orthorhombic CsPbBr3 (Pnma) by PBE0 -> bulk modulus 18 GPa [experiment: bulk modulus = 15.5 GPa]
Pb₃MgCl₈ (R-3m) by r2SCAN + spin-orbit coupling -> valence spin splitting 0.00 meV, valence spin splitting coefficient α 0.00 eV Å, conduction spin splitting 0.00 meV, conduction spin splitting coefficient α 0.00 eV Å
Ca₂MnTcN₄ (Pmmn) by r2SCAN shifted to the HSE06 gap -> theoretical onset above band gap 0.28 eV, onset of direct absorption at 10 per μm 1.37 eV, direct absorption at 589 nm 17 per μm, efficiency of an ideal solar cell 0.5 μm thick by direct absorption 23.0 %
chalcopyrite cadmium germanium arsenide (I-42d), substitutional Pm impurity at the Cd site, growth conditions most conducive to defect formation by r2SCAN+rVV10 with HSE06 band edges -> formation energy with Fermi level in mid gap 1.92 eV
SrMn₇O₁₂ (Im-3) by r2SCAN -> magnetisation 1.56 T, spin polarisation at Fermi level 100 %
Cu (Fm-3m) by r2SCAN -> shear modulus 57.6 GPa, Young's modulus 155 GPa, Poisson ratio 0.34, density 9.22 g/cm³, hydrostatic bulk modulus 164 GPa, universal anisotropy index 1.8 [experiment: shear modulus = 45 GPa (291 K), Young's modulus = 129.8 GPa (fcc), Poisson's ratio = 0.33 (fcc, approximate), density = 8.96 g/cm³ (fc cubic, 293 K), bulk modulus = 140 GPa (293 K, soft)]
Zr2Pt9Zn (P4/mmm) by r2SCAN -> bulk modulus 237 GPa
V₃B₂/β-Ga₂O₃(010) by r2SCAN with HSE06 band edges (remark: this method failed its lab check) -> electron barrier 0.33 eV, hole barrier 3.86 eV
BaSr₂As₂ (P-3m1), native Sr interstitial, growth conditions most conducive to defect formation by r2SCAN+rVV10 with HSE06 band edges (remark: further charges may be stable) -> formation energy with Fermi level at valence band top (charge +2) -1.53 eV, formation energy with Fermi level at valence band top (charge +1) 0.32 eV, formation energy with Fermi level at valence band top (charge 0) 2.30 eV
ordered Pd₂In₀.₅Ga₀.₅Al₂ (C2/m), uniaxially strained by -3% along [001], zero transverse strain by r2SCAN -> lowest optical phonon at the zone centre (negative if imaginary) 61.22 cm⁻¹
ordered Rb₀.₅Li₀.₅GaCl₄ (R-3) by HSE06 -> theoretical least direct gap 6.09 eV, theoretical band gap with spin-orbit coupling 6.06 eV
skutterudite rhodium triarsenide by revPBE+D3 -> volume 18.7 Å³ per atom [experiment: volume = 18.86 Å³/atom (diffraction)]
Ca₃Au₂Ga₄(100) (C2/m), top layer Ga, then Ga by r2SCAN -> work function 3.60 eV
Co₄GeN (C2/c) by r2SCAN -> electrons per atom (filled shells, Co 3d) 7.8, band centre from the Fermi level (filled shells, Co 3d) -2.30 eV, electrons per atom (filled shells, Ge 4s) 1.4, band centre from the Fermi level (filled shells, Ge 4s) -10.10 eV, electrons per atom (filled shells, Ge 4p) 3.1, band centre from the Fermi level (filled shells, Ge 4p) -4.81 eV
Zr2Rh5Ir (Pbam) by r2SCAN -> interband ε2 (0.5 eV) 28, interband ε2 (0.75 eV) 35, interband ε2 (1 eV) 59, interband ε2 (1.25 eV) 48, interband ε2 (1.5 eV) 36, interband ε2 (2 eV) 21
Hg₂P₃Cl (C2/c) by r2SCAN -> highest phonon frequency 471 cm-1, mean phonon frequency 198 cm-1, Debye temperature of the mean phonon frequency 380 K, widest phonon gap 64 cm-1, zero point energy 36.8 meV/atom, isochoric specific heat at 298 K 0.254 J/(g K)
ordered Rb₀.₅K₀.₅ClF (I4mm) by r2SCAN -> quadrupole coupling size (K) 0.597 MHz, highest NQR line (K) 0.299 MHz
cristobalite-like germanium diselenide (I-42d), H interstitial defect, growth conditions most conducive to defect formation by r2SCAN+rVV10 with HSE06 band edges -> formation energy with Fermi level at valence band top (charge +1) 0.34 eV, formation energy with Fermi level at valence band top (charge -1) 3.20 eV
LiMoS₂(101) (P-1) by r2SCAN -> surface energy 0.53 J/m²
AgGaGeSe₄ (I-4) by r2SCAN+rVV10 -> theoretical band gap 1.66 eV [experiment: Ag0.5Ga0.5Ge0.5Se2 (alloy, I-42d): band gap = 1.86 eV]
Sc₄PS₃ (Pm-3m) by r2SCAN -> states at the Fermi level 0.45 per eV per atom
hexagonal Mn3Sn (P63/mmc) by r2SCAN -> highest mode slope 5.1 cm-1/GPa, highest mode Gruneisen parameter 1.70, least Gruneisen parameter of modes from 50 cm-1 0.8, bulk modulus 76 GPa [experiment: bulk modulus = 64.5 GPa (hexagonal kagome, antiferromagnetic, single crystal, 300 K, resonant ultrasound spectroscopy)]
LuMnO₃ (lutetium manganite) (P6₃cm) by PBE -> spin moment of Mn 3.05 μB [experiment: ordered moment = 3.7 μB (hexagonal YMnO3 type, for Mn, neutron diffraction)]
YBi2FeO6 (R3) by r2SCAN+U -> mean Bader basin volume (Y) 12.3 Å³, mean Bader basin volume (Bi) 19.3 Å³, mean Bader basin volume (Fe) 8.1 Å³, mean Bader basin volume (O) 13.9 Å³